First-principles data

r2SCAN gives 15R-zinc sulfide [R3m] a mean electron mass of 0.21 m_e. When ZnS (F-43m) is measured, the electron mass is 0.2 m_e (infrared cyclotron resonance in pulsed fields).

r2SCAN gives Ba3Sr2CaO6 [C2/m] a mean electron mass of 0.54 m_e.

r2SCAN+rVV10 gives orthorhombic GaOBr (gallium oxybromide) [Pca2_1] a mean electron mass of 0.38 m_e.

r2SCAN+rVV10 predicts that orthorhombic MnTe3Th [Cmcm] has a mean electron mass of 1.00 m_e.

r2SCAN+rVV10 predicts that trigonal Cl6KPdY [P312] has a mean electron mass of 17.00 m_e.

PBEsol predicts that monoclinic ordered Ba0.5Sr0.5MgO4 [C2] (superlattice with a 1 + 1 repeat) has a mean electron mass of 1.82 m_e.

r2SCAN+U+rVV10 predicts that trigonal Cl6KMnV [P312] has a mean electron mass of 4.80 m_e.

PBEsol gives monoclinic Ag2BiO4Sb [C2] a mean electron mass of 0.75 m_e.

r2SCAN predicts that Li4VTe3O12 [P2] has a mean electron mass of 12.00 m_e.

HSE06 gives rhombohedral Ag3S3TeV [R3m] (remark: doubtful) a mean electron mass of 4.10 m_e.

TM gives monoclinic AgAuCaGeS2Se2 [C2] a mean electron mass of 0.31 m_e.

MS-PBEl predicts that NaAlO2 [P63/mmc] has a mean electron mass of 0.39 m_e.

r2SCAN+D4 gives triclinic C16H4Br4N4 [P-1] (+3.6% (100) biaxial strain) a mean electron mass of 2.66 m_e.

PBEsol predicts that orthorhombic BaO6PbSn2 [Pmm2] has a mean electron mass of 0.23 m_e.

r2SCAN+rVV10 predicts that tetragonal Ga2S4Te [I4/m] has a mean electron mass of 0.42 m_e.

r2SCAN gives rhombohedral Ag3FSe3Te [R3m] a mean electron mass of 0.37 m_e.

r2SCAN+rVV10 gives rhombohedral ordered Mg0.5Hg0.5Se [R3m] a mean electron mass of 0.09 m_e.

r2SCAN gives triclinic CrGe2La6S14 [P1] a mean electron mass of 2.90 m_e.

EV93 gives rhombohedral CdMgO6TeZn [R3] a mean electron mass of 0.29 m_e.

rVV10 predicts that C12H9NOS2 [P21/c] (remark: doubtful: the cell isn't fully relaxed) has a mean electron mass of 3.53 m_e.

r2SCAN predicts that triclinic Al4As3B2N2P [P1] has a mean electron mass of 0.38 m_e.

r2SCAN+rVV10 predicts that C22H18 [P-1] has a mean electron mass of 2.30 m_e.

r2SCAN gives Y3AuO6 [P-1] a mean electron mass of 2.30 m_e.

r2SCAN+rVV10 gives triclinic C10H22MgN4O16P4 [P-1] a mean electron mass of 18.00 m_e.

PBEsol gives Mg4Zn2Te3S3 [P1] a mean electron mass of 0.18 m_e.

r2SCAN gives tetragonal CaH4NaRb [I4mm] a mean electron mass of 0.94 m_e.

r2SCAN+U+rVV10 predicts that trigonal H4O9Si2V3 [P31m] has a mean electron mass of 0.55 m_e.

r2SCAN+rVV10 predicts that C10H15Cl2CrO [P-1] has a mean electron mass of 48.00 m_e.

r2SCAN predicts that monoclinic CaO11P2Ta2 [C2/c] has a mean electron mass of 1.90 m_e.

mTASK gives tetragonal MgMnSe2 [P-4m2] (-1% (001) biaxial strain) (remark: doubtful: the cells may be in different spin or electronic states, so their differences needn't come from the stated change) a mean electron mass of 0.22 m_e.

r2SCAN gives monoclinic CuNbO3 [C2/m] (under uniaxial strain of +1.5% in the [001] direction, other dimensions fixed) (remark: doubtful) a mean electron mass of 1.80 m_e.

r2SCAN+rVV10 predicts that InSn4As5 [R3m] has a mean electron mass of 0.13 m_e.